Calculated properties

crystal  space group  system  functional  remark  result  measured
orthorhombic KNaMgH4  Cmcm  -  DFT (r2SCAN)  -  K 3p orbital occupancy per atom 6.0; potassium 3p band centre (filled states only, valence band top at zero) -12.62 eV; H 1s orbital occupancy per atom 1.6; hydrogen 1s band centre (filled states only, valence band top at zero) -1.44 eV  -
tetragonal CaPdSn  P4/nmm  at the lattice parameters of CaNiSn  DFT (PBEsol)  -  lowest optical phonon frequency at Γ (imaginary shown as negative) 64.62 cm⁻¹  -
Pb5C3Ge2  I-4m2  -  HISS  -  computed bandgap 0.00 eV  -
monoclinic Sr2Cu2ZrSe5  C2/m  300 K  DFT (r2SCAN)  -  median group velocity of heat-carrying phonons along the direction of lowest thermal conductivity 1.3 km/s; median lifetime of the phonons responsible for heat conduction along the hardest heat-flow direction 9.4 ps  -
trigonal CoNi2  P-3m1  -  EAM (force field)  -  lowest optical phonon frequency at Γ (imaginary shown as negative) 118.8 cm⁻¹  -
C14H13NO4  Pc  -  r2SCAN+rVV10  -  formation enthalpy -0.27 eV/atom  -
monoclinic KPaI6  C2/m  -  r2SCAN+rVV10 shifted to the HSE06 gap  -  computed onset energy in excess of the band gap E_g 0.23 eV; direct absorption onset at α = 10 μm⁻¹ 2.85 eV; coefficient of direct absorption for 589 nm light 0.00 per μm; limiting efficiency of a 0.5-micrometre-thick solar cell based on the direct absorption spectrum 8.6 %  -
hexagonal Ba3V2O3S4  P63  -  DFT (r2SCAN)  -  computed min. direct gap 0.36 eV  -
tetragonal Ba3In2O6  I4/mmm  -  DFT (r2SCAN)  -  modulus of rigidity (G) 42 GPa; modulus of elasticity in tension 110 GPa  -
hexagonal Zr6CoIn2  P-62m  -  DFT (r2SCAN)  -  average volume per atom 21.6 A^3/atom  -
cubic Ta4CN3  Pm-3m  C 1s core electrons  hybrid DFT (HSE06)  -  BE relative to E_F 283.00 eV  -
rhombohedral LaScSe2  R3m  -  DFT (r2SCAN)  -  principal EFG component V_zz at the La site -4.07 ×10²¹ V/m²; EFG asymmetry parameter η at the La site 0.00; magnitude of e²qQ/h at the La site 20.3 MHz; highest-frequency La NQR line 4.35 MHz; principal EFG component V_zz at the Sc site -0.72 ×10²¹ V/m²; EFG asymmetry parameter η at the Sc site 0.00  -
monoclinic MgAl2TeO6  C2/c  -  DFT (r2SCAN)  -  modulus of rigidity (G) 62.1 GPa; modulus of elasticity in tension 157 GPa; Poisson ratio (ν) 0.26; density 4.35 g/cm³; hydrostatic bulk modulus 107 GPa; universal elastic anisotropy (A_U) 0.72  -
rhombohedral Na2ReBr6  R-3  -  r2SCAN+rVV10  -  magnetic moment 0.00 μB per atom  -
monoclinic Cs3AcU2Te6  C2/m  -  r2SCAN+rVV10  -  U 5f orbital occupancy per atom 3.2; uranium 5f band centre (filled states only, valence band top at zero) -0.17 eV; Te 5s orbital occupancy per atom 1.7; tellurium 5s band centre (filled states only, valence band top at zero) -11.13 eV; Te 5p orbital occupancy per atom 4.7; tellurium 5p band centre (filled states only, valence band top at zero) -2.62 eV  -
Sc5Ag4In  P4/mmm  -  DFT (r2SCAN)  -  closest Sc–Ag contact distance 2.94 Å; closest Sc–In contact distance 3.09 Å  -
Sc4In2O  I4/mmm  (001) surface, ending in Sc over In  DFT (r2SCAN)  -  direction-averaged surface stress (tensile positive) 0.3 N/m  -
orthorhombic Th2Zn2In  Cmmm  -  DFT (r2SCAN)  -  average volume per atom 24.3 A^3/atom  -
orthorhombic Sc2SbS  Pnma  -  DFT (r2SCAN)  -  mean net atomic charge of Sc from Bader analysis 1.61 e; mean net atomic charge of Sb from Bader analysis -1.73 e; mean net atomic charge of S from Bader analysis -1.49 e  -
MgWRu2  Fm-3m  -  DFT (r2SCAN)  -  incompressibility 246 GPa  -
NASICON NaSn2(PO4)3  R-3c  Cl(O), at (0.02, 0.19, 0.91), Wyckoff 36f, defect E_form minimized over allowed chemical potentials  r2SCAN with HSE06 band edges  -  E_form (E_F at midgap) 1.57 eV  -
MgF2 (100)/GeSe (100) interface  -  -  r2SCAN+rVV10 with HSE06 band edges  -  valence-band offset (film minus the substrate) -6.60 eV; conduction-band offset (film minus the substrate) 1.70 eV  -
Ca4GeS5  -  film with its surfaces parallel to the (100) planes, ~9 Å thick, indexed on the ordered crystal's axes, outermost Ca replaced by Cd  BLYP  -  ionization energy 4.92 eV  -
rhombohedral ZrTi3CrMn3Fe4  R3m  u: 5.6, double counting: fixed, bands: pbesol, kelvin: 600  PBEsol+DMFT at 600 K with U = 5.6 eV and a fixed double counting  -  magnetic-ion share of the DMFT DOS at the gap edge where that share is smaller (0 if gapless or if a wide band sets the gap) 0.00 %  -
(110) orthorhombic Nd3ReO7 surface  Cmcm  terminated by 2 O over O, from the bulk band edges  hybrid DFT (HSE06)  4f levels left out  CBM depth below vacuum 3.30 eV  -
orthorhombic NaAuIn2  Cmcm  -  DFT (r2SCAN)  -  unscreened plasma energy of the conduction electrons 4.93 eV; minimum Drude plasma frequency over polarization directions 3.82 eV; energy of the lowest plasmon mode 10.96 eV; plasmonic FOM (−Re ε/Im ε) at 633 nm 0.45; α_s (opaque sample) 34 %; T_lum (film thickness 10 nm) 23 %  -
monoclinic HfVO4  C2/m  600 K  r2SCAN+U  -  cubic anharmonic force as a percentage of the harmonic force at classical thermal displacements 20; four-phonon percentage of the total scattering rate of heat-carrying phonons 14; percentage of lattice thermal conductivity from wave-like tunnelling 14  -
tetragonal La2Rh4CuSb3  P-4m2  -  DFT (r2SCAN)  -  stiffness matrix element C11 182 GPa; stiffness matrix element C12 77.6 GPa; stiffness matrix element C13 117 GPa; stiffness matrix element C33 176 GPa; stiffness matrix element C44 46.0 GPa; stiffness matrix element C66 27.7 GPa  -
MnP-type WP  Pnma  +2% uniaxial strain along [100]  MACE-MPA-0 (machine-learned potential)  -  average volume per atom 14.7 A^3/atom  unstrained WP (Pnma): volume = 14.39 Å³/atom (diffraction)
monoclinic Cs2Np2O7  C2/m  -  DFT (r2SCAN)  -  computed min. direct gap 1.20 eV; computed SOC-corrected band gap 0.66 eV  -
orthorhombic Sc6Rh2Sn  Immm  -  DFT (r2SCAN)  -  computed bandgap 0.00 eV  -
melt-quenched amorphous Zr0.36Hf0.26Nb0.23Y0.15Ox  -  -  r2SCAN+rVV10  a learned potential made the glass  harmonic lattice specific heat C_V at 500 K 0.462 J g⁻¹ K⁻¹; harmonic lattice specific heat C_V at 600 K 0.477 J g⁻¹ K⁻¹  -